Calculated properties

At the rev-vdW-DF2 level, ordered GeI₀.₅Cl₃.₅ (No. 160) shows a magnetization M of 0.00 μB/atom.

According to GGA-PBEsol, ordered Si₀.₅Ge₀.₅ (No. 187) has a shear modulus (VRH average) of 56.08 GPa, an aggregate Young's modulus Y (VRH) of 136.9 GPa, an elastic stiffness c11 of 167.3 GPa, an elastic stiffness c12 of 45.87 GPa and an elastic stiffness c13 of 29.84 GPa.

According to r2SCAN+rVV10, nickel diselenide (No. 164) has a mean atomic volume of 18.0 Å³ per atom. When NiSe2 (Pa-3) is measured, the volume is 17.67 Å³/atom (diffraction).

At the rev-vdW-DF2 level, 12R-lead iodide shows a mean atomic volume of 42.6 Å³ per atom. In experiments on PbI2 (R-3m), the volume is 41.84 Å³/atom (diffraction).

At the r2SCAN+U+rVV10 level, MnVO3(SO4) (P21) shows a mass density of 3.01 g/cm^3 and an energy relative to the most stable decomposition products of 42 meV/atom.

At the r²SCAN level, CuCrHfS₄ (No. 74) shows a magnetization M of 0.00 μB/atom.

According to GGA-PBE, NbZr₃N₄ (No. 123) has a density of states within about 0.2 eV of the Fermi energy of 0.383 states/eV per atom.

At the rev-vdW-DF2 level, a two-dimensional crystal of 1T-titanium diselenide (No. 164) (3L) shows an energy of cleavage of 0.40 J/m2.

According to linear response in PBEsol, calcium monocarbide (No. 12) has a λ of 0.35.

At the GGA-PBEsol level, ordered Ga₀.₅Al₀.₅N (No. 166) (+2% isotropic strain within the (112̄0) plane) shows a bulk modulus of 214 GPa.

According to PBE with saddles, 4 nm of TiN with Σ5(210) boundaries lined with Al has a log10 hours to failure of 2.74, a dissolution energy of Cu of 0.924 eV, a Cu migration barrier of 0.770 eV and a γGB of 1.55 J/m2.

At the HSE06@PBE level, CaTa2O6 (P-31m) shows a calculated minimum direct band gap of 6.076 eV.